{"compound": "Pd₂BaLiGe₂", "space_group": "P3̄m1", "method": "r²SCAN", "electric field gradient V_zz at Li [×10²¹ V/m²]": 0.15, "EFG asymmetry (Li)": 0.00, "magnitude of e²qQ/h at the Li site [MHz]": 0.146, "highest nuclear quadrupole resonance frequency of lithium [MHz]": 0.073, "electric field gradient V_zz at Ba [×10²¹ V/m²]": -5.04, "EFG asymmetry (Ba)": 0.00}
{"compound": "Ba4P2O", "space_group": "P21/c", "method": "HSEsol", "calculated minimum direct band gap [eV]": 1.54, "calculated electronic band gap E_g with SOC included [eV]": 1.53, "density [g cm⁻³]": 4.84, "energy relative to competing phases [meV atom⁻¹]": -11}
{"compound": "C₇H₄I₂O", "space_group": "P2₁", "method": "rVV10", "mean atomic volume [Å³/atom]": 15}
{"compound": "(0001)-oriented dolomite-type MgSnB₂O₆ surface", "system": "a half-occupied layer of Mg termination above BO₃", "method": "r²SCAN", "occupied surface-state energy referenced to the valence band top [eV]": 0.62, "energy separation of unfilled surface states below the conduction-band bottom [eV]": 0.24, "isotropic surface stress f (tensile positive) [N/m]": -3.4}
{"compound": "Tl4YCl7", "space_group": "C2/m", "method": "r2SCAN+rVV10", "number of electrons in occupied 6s states per Tl atom": 1.9, "normalized first moment of the occupied Tl 6s projected density of states about the VBM [eV]": -3.21, "number of electrons in occupied 6p states per Tl atom": 0.8, "number of electrons in occupied 4d states per Y atom": 1.6, "number of electrons in occupied 3p states per Cl atom": 5.4, "normalized first moment of the occupied Cl 3p projected density of states about the VBM [eV]": -2.06}
{"compound": "NdPS", "space_group": "Pnma", "system": "As on S's site, site 4c at 0.48 0.25 0.69", "method": "r2SCAN with HSE06 band edges", "remark": "4f levels left out", "transition level ε(+/0) measured from the VBM [eV]": 0.16, "transition level ε(+/0) measured down from the CBM [eV]": 0.60, "transition level ε(0/-) measured from the VBM [eV]": 0.54, "transition level ε(0/-) measured down from the CBM [eV]": 0.22}
{"compound": "SnVCo₂", "space_group": "Fm3̄m", "method": "r²SCAN", "number of electrons in occupied 5p states per Sn atom": 3.2, "E_F-referenced center of mass of the occupied Sn 5p partial DOS [eV]": -4.49}
{"compound": "ScAlN₂", "space_group": "C2/m", "system": "-3% biaxial strain in the (100) plane", "method": "PBEsol", "remark": "doubtful", "orientationally averaged electronic relative permittivity ε_r,∞": 8.427, "long-wavelength index of refraction (isotropic average)": 2.903}
{"compound": "Ga2SbAs", "space_group": "I-42d", "system": "Si on Ga's site, in the growth that favours it most", "method": "r2SCAN+rVV10 with HSE06 band edges", "defect formation enthalpy with the Fermi energy at midgap [eV]": 0.72}
{"compound": "Ni₈Y₂SiGe", "space_group": "Immm", "system": "+1% biaxial strain in the (001) plane", "method": "r²SCAN", "DOS near E_F (about ±0.4 eV) [states/eV per atom]": 0.624, "E_strain [meV atom⁻¹]": 2.442, "average in-plane stress (tensile positive) [GPa]": 2.858}
{"compound": "Au₆Sr₁₂N", "space_group": "R3̄", "method": "r²SCAN", "Fermi-level DOS projected onto Sr 4d orbitals (per eV per Sr atom)": 0.51, "Fermi-level DOS projected onto Au 5d orbitals (per eV per Au atom)": 0.023, "Fermi-level DOS projected onto N 2p orbitals (per eV per N atom)": 0.13}
{"compound": "alpha-dysprosium sesquisulfide", "method": "r2SCAN shifted to the HSE06 gap", "remark": "4f levels left out", "calculated E_onset − E_g [eV]": 0.62, "photon energy at which the direct absorption coefficient reaches 10 μm⁻¹ [eV]": 3.19, "α_dir(589 nm) [per μm]": 1.0, "ideal solar conversion efficiency of a 0.5 micron thick PV cell without phonon-assisted absorption [%]": 12.5}
{"compound": "(110)-oriented Pt₃Fe₂Mo surface", "space_group": "P4/mmm", "system": "3.8 Å film", "method": "HSE06", "net magnetization [μB per atom]": 1.3}
{"compound": "LiBC₂O₄F₂·2H₂O", "space_group": "P2₁/c", "method": "r2SCAN+rVV10", "band-gap shift per unit pressure [meV/GPa]": -62.8, "calculated band-gap deformation potential dE_g/d ln V [eV]": 1.25, "calculated rate of change of the minimum vertical gap with the natural logarithm of volume [eV]": 1.25, "hydrostatic bulk modulus [GPa]": 19.9}
{"compound": "Ti₂Hf", "space_group": "P6̄2m", "method": "r²SCAN", "plasma frequency ω_p [eV]": 2.81, "root mean square (RMS) electron velocity on the Fermi surface [×10⁵ m/s]": 2.74, "ρ·λ [×10⁻¹⁶ Ω m²]": 18.8, "minimum plasma energy ħω_p [eV]": 2.72, "largest intraband plasma frequency [eV]": 2.97, "ρλ along the most favorable axis [×10⁻¹⁶ Ω m²]": 15.0}
{"compound": "GaIn₂CeCl₆", "space_group": "P2₁/c", "method": "r2SCAN+U", "saturation magnetic polarisation J_s [T]": 0.037}
{"compound": "R-31", "space_group": "P2₁", "system": "at 2 GPa", "method": "r2SCAN+D3(BJ)", "mean atomic volume [Å³/atom]": 11, "lab value": "CH2ClF (P21) at ambient pressure: volume = 13.39 Å³/atom (30 K, diffraction)"}
{"compound": "Cd₄Te₃S", "space_group": "Pmn2₁", "system": "Cd vacancy defect, site 4b at 0.23 0.68 0.0", "method": "r2SCAN+rVV10 with HSE06 band edges", "remark": "further charges may be stable", "zero-phonon line for electron capture in charge state -1 [eV]": 0.83, "d_FC (electron capture, initial charge state -1) [eV]": 0.41, "mean phonon energy E_ph for capture of an electron by the -1 charge state [meV]": 12, "Huang–Rhys factor S (lower bound, electron capture, q = -1)": 33.8, "classical barrier height E_b for radiationless electron capture at defect charge -1 [eV]": 0.11, "photoluminescence peak energy for radiative recombination of a conduction-band electron with the defect in charge state -1 [eV]": 0.42}
{"compound": "In₂BaO₄", "space_group": "Pnma", "method": "r²SCAN", "electric field gradient V_zz at Ba [×10²¹ V/m²]": -12.6, "EFG asymmetry (Ba)": 0.83, "magnitude of e²qQ/h at the Ba site [MHz]": 71.9, "highest nuclear quadrupole resonance frequency of barium [MHz]": 39.9}
{"compound": "B in place of Si at the interface of SiO2 on Si(110), abrupt model", "system": "1.59×10¹⁴ per cm²", "method": "r²SCAN", "remark": "a nearly equal site gives another shift; an idealized interface; this method failed its lab check", "E(impurity at interface) − E(impurity in bulk Si) [eV]": -0.07}
{"compound": "β-gallia", "system": "substitutional S impurity at the O site complexed with the Ga self-interstitial", "method": "HSE06", "remark": "S_O–Ga_i(+7) may not be converged", "metastable transition level ε(7+/6+) measured from the VBM [eV]": 1.38, "metastable transition level ε(7+/6+) measured down from the CBM [eV]": 2.81}
{"compound": "TaCaN₂", "space_group": "R3̄m", "method": "r²SCAN", "calculated electronic band gap E_g with SOC included [eV]": 0.00}
{"compound": "Cd₂GeSiP₄", "space_group": "I4̄", "system": "substitutional Cr impurity at the Ge site", "method": "HSE06", "transition level ε(0/-) measured from the VBM [eV]": 0.94, "transition level ε(0/-) measured down from the CBM [eV]": 1.14, "transition level ε(-/2-) measured from the VBM [eV]": 1.63, "transition level ε(-/2-) measured down from the CBM [eV]": 0.45}
{"compound": "Bi₂ErO₄Br", "space_group": "P4/mmm", "system": "electrons", "method": "r2SCAN with spin–orbit coupling", "Seebeck coefficient at 900 K and a carrier concentration of 1e+18 cm⁻³ [μV K⁻¹]": -486, "Seebeck coefficient at 900 K and a carrier concentration of 1e+19 cm⁻³ [μV K⁻¹]": -291, "Seebeck coefficient at 900 K and a carrier concentration of 1e+20 cm⁻³ [μV K⁻¹]": -121}
{"compound": "IrCrSc₂O₈", "space_group": "Cmmm", "method": "r²SCAN", "elastic constant C11 [GPa]": 474, "elastic constant C12 [GPa]": 32.3, "elastic constant C13 [GPa]": 177, "elastic constant C22 [GPa]": 342, "elastic constant C23 [GPa]": 124, "elastic constant C33 [GPa]": 429}
{"compound": "Sb₂Se₂Te", "space_group": "R3̄m", "system": "-3% uniaxial strain along [0001]", "method": "PET-OMat-S+D3(BJ) (machine-learned potential)", "mean atomic volume [Å³/atom]": 28, "lab value": "unstrained Sb2Se2Te (R3m): volume = 28.79 Å³/atom (diffraction)"}
{"compound": "Ga₂MgSe₂S₂", "space_group": "R3̄m", "method": "r2SCAN+rVV10", "first-neighbor distance r(Ga–S) [Å]": 2.18, "first-neighbor distance r(Ga–Se) [Å]": 2.46, "first-neighbor distance r(Mg–S) [Å]": 2.56}
{"compound": "Ta₂FeS₆", "space_group": "Cm", "method": "r2SCAN+rVV10", "heat of formation [eV per atom]": -1.0}
{"compound": "ScZnAgCl₆", "space_group": "P3̄1c", "method": "r²SCAN", "first-neighbor distance r(Zn–Cl) [Å]": 2.46, "first-neighbor distance r(Sc–Cl) [Å]": 2.49, "first-neighbor distance r(Ag–Cl) [Å]": 2.77}
{"compound": "Ag₁₀LaBa", "space_group": "Pmmm", "method": "r²SCAN", "elastic constant C11 [GPa]": 122, "elastic constant C12 [GPa]": 59.4, "elastic constant C13 [GPa]": 54.8, "elastic constant C22 [GPa]": 91.9, "elastic constant C23 [GPa]": 53.8, "elastic constant C33 [GPa]": 95.1}
{"compound": "VTiP", "space_group": "Pnma", "method": "r²SCAN", "mean atomic volume [Å³/atom]": 13}
{"compound": "PdCu₂SiTe₄", "space_group": "I4̄2m", "method": "r2SCAN+rVV10", "electric field gradient V_zz at Cu [×10²¹ V/m²]": -0.58, "EFG asymmetry (Cu)": 0.00, "magnitude of e²qQ/h at the Cu site [MHz]": 3.07, "highest nuclear quadrupole resonance frequency of copper [MHz]": 1.54, "electric field gradient V_zz at Pd [×10²¹ V/m²]": 2.32, "EFG asymmetry (Pd)": 0.00}